Calculated properties

According to r²SCAN+U, Ba5Mn3O12F (P63/m) has a mean atomic volume of 17.5 Å3/atom.

According to r²SCAN, NaYO2 (R-3m) has a mean atomic volume of 13.8 Å3/atom. In experiments on NaYO2 (C2/c), the volume is 13.62 Å³/atom (diffraction).

At the HSE level, CrNi5 (P-62m, no. 189) (remark: doubtful) shows a mean atomic volume of 11.7 Å3/atom.

According to r²SCAN+rVV10, Al4AsInSb4 (R3m, no. 160) has a mean atomic volume of 28.9 Å3/atom.

According to r²SCAN, AlNi6V3 (P21/m, no. 11) has a mean atomic volume of 11.4 Å3/atom.

According to MACE-MPA-0 (machine-learned potential), Ag2As2GeSn (P1, no. 1) has a mean atomic volume of 23.5 Å3/atom.

At the r²SCAN+rVV10 level, Cs4CuP2 (R-3m, no. 166) shows a mean atomic volume of 40.6 Å3/atom.

According to r²SCAN+rVV10+SOC, CdSnSrZn2 (Imm2, no. 44) has a mean atomic volume of 23.1 Å3/atom.